1. RbNa3Ag2Sb2 [Pm, monoclinic]: r2SCAN+rVV10 Bader volume averaged over Rb sites 27.8 Å^3, Bader volume averaged over Na sites 11.7 Å^3, Bader volume averaged over Ag sites 30.8 Å^3, Bader volume averaged over Sb sites 53.1 Å^3
2. HfCo4In [F-43m]: r²SCAN interband part of Im ε(ω) at a photon energy of 3 eV 15, interband part of Im ε(ω) at a photon energy of 5 eV 9.2
3. BaAu4Ga4 [P42/nmc]: r²SCAN electronic density of states at the Fermi level N(E_F) 0.40 per eV per atom
4. PbSnTe2 [Pmmn, orthorhombic]: PBEsol lowest optical phonon frequency at Γ (imaginary shown as negative) 27.21 cm-1, lattice thermal conductivity at 300 K, averaged over x, y and z 1.810 W m-1 K-1, lattice thermal conductivity (κ_xx + κ_yy + κ_zz)/3 at 300 K with one isotope per element 1.819 W m-1 K-1 [experiment: Pb0.5Sn0.5Te (alloy, Fm-3m): thermal conductivity 0.77 W/(m K) (295 K, less the electrons' part)]
5. C4H11NO4 [Pca21, orthorhombic]: r2SCAN+rVV10 m_h* (∥ c) 4.9 m0, hole effective mass along a 6.9 m0, b-axis hole effective mass 14 m0
6. SnGeSeTe [R3m, rhombohedral], +1.5% isotropic strain within the (0001) plane: LDA theoretical band gap E_g 0.5 eV
7. CrTiF5 [C2/m]: r2SCAN+U average volume per atom 14 A^3/atom
8. ZrNbCAs [P-3m1]: r²SCAN incompressibility 192 GPa
9. chalcopyrite silver selenogallate [I-42d, tetragonal]: r²SCAN Ag 4d electron count per atom (filled states) 9.9, centroid of the occupied Ag 4d PDOS (E_VBM = 0) -3.21 eV, Ga 4s electron count per atom (filled states) 1.0, centroid of the occupied Ga 4s PDOS (E_VBM = 0) -7.52 eV, Ga 4p electron count per atom (filled states) 1.7, Se 4p electron count per atom (filled states) 4.6
10. BaAg2O2 [I41/amd], interstitial O, in equilibrium with the phases into which the crystal would decompose: r2SCAN with HSE06 band edges (remark: further charges may be stable) formation energy with the Fermi level at midgap 1.36 eV
11. melt-quenched amorphous S63.2As22Te14.8: a learned potential specific mass 3.275 g cm⁻³, number density 35.440 atoms/nm³, average coordination number 2.244
12. Er2Mg3Ru [P4/mmm, tetragonal]: r²SCAN Er 5d electron count per atom (filled states) 2.2, centroid of the occupied Er 5d PDOS (E_F = 0) -1.81 eV, Ru 4d electron count per atom (filled states) 7.4, centroid of the occupied Ru 4d PDOS (E_F = 0) -1.94 eV
13. HoMgIn [P-62m, hexagonal], electrons in the conduction band: r2SCAN + spin-orbit coupling (remark: The undoped crystal's own electrons and holes change the coefficient by 10 μV/K or more up to 10²¹ per cm³ at 300 K, up to 10²¹ at 600 K and up to 10²¹ at 900 K, and the second set's often at heavier doping and lower temperature too. Those values hang on the overlap, and on giving electrons and holes the same relaxation time. r2SCAN can close a real gap. In the DFT code and without spin-orbit coupling, HSE06 gives these bands no gap) maximum power factor per unit relaxation time (PF/τ) at 300 K 2.1 ×10¹⁰ W/(m K² s), maximum power factor per unit relaxation time (PF/τ) at 600 K 8.0 ×10¹⁰ W/(m K² s), maximum power factor per unit relaxation time (PF/τ) at 900 K 14 ×10¹⁰ W/(m K² s)
14. Ge2SeS [Pmc21, orthorhombic]: r2SCANh theoretical band gap E_g 1.7 eV [experiment: Ge2SeS (alloy, Pnma): band gap 1.28 eV (optical absorption)]
15. YPd2In7 [I4/mmm, tetragonal]: r²SCAN mean Bader charge on yttrium atoms 1.47 e, mean Bader charge on palladium atoms -0.92 e, mean Bader charge on indium atoms 0.05 e
16. Ga4SnO8 [C2/m, monoclinic], neutral O vacancy (V_O), Wyckoff 4i, x = 0.1, y = 0, z = 0.68, oxygen-rich growth: r²SCAN ΔE_f 4.4 eV
17. Ni5Pt6Ga [Cmmm, orthorhombic]: r²SCAN electronic density of states N(E_F) with SO coupling 0.87 per eV per atom
18. Ca4N2ClI [R-3m, rhombohedral]: SevenNet-l3i5 (machine-learned potential) (remark: without LO-TO splitting) highest phonon wavenumber at q = 0 (without LO–TO splitting) 402 cm-1
19. CaMgF4 [C2/c, monoclinic]: r²SCAN (remark: without LO-TO splitting) highest phonon wavenumber at q = 0 (without LO–TO splitting) 499 cm-1
20. Cs2TeI6 (cesium hexaiodotellurate(IV)) [Fm-3m, cubic], Te vacancy (V_Te), atomic chemical potentials pinned by the products of host decomposition: r2SCAN+rVV10 with HSE06 band edges formation energy with the Fermi level at midgap 2.14 eV
21. K2NaCrO4 [I-4, tetragonal]: r2SCAN+U Pugh's ductility index (B/G) 3.99, longitudinal wave speed c_L 4.45 km/s, shear sound velocity 1.93 km/s, v_m 2.18 km/s, θ_D 256 K, minimal lattice thermal conductivity (k_min) 0.72 W m-1 K-1
22. 3R-silver indium oxide(01-15) slab, half a plane of Ag termination above O, from the bulk band edges: r²SCAN VBM depth below vacuum 5.2 eV
23. Tl3RuBr6 [P21/c, monoclinic]: r2SCAN+rVV10 shortest Ru–Br bond length 2.51 Å, shortest Tl–Br bond length 3.17 Å
24. Si4C [Imm2, orthorhombic], substitutional Ga on the Si site (Ga_Si) (site 2 of 5), sublattice concentration 1/40: PBEsol (remark: doubtful: it relaxed to a cell whose proportions differ from the given one's by over 8%) substitutional energy 0.6 eV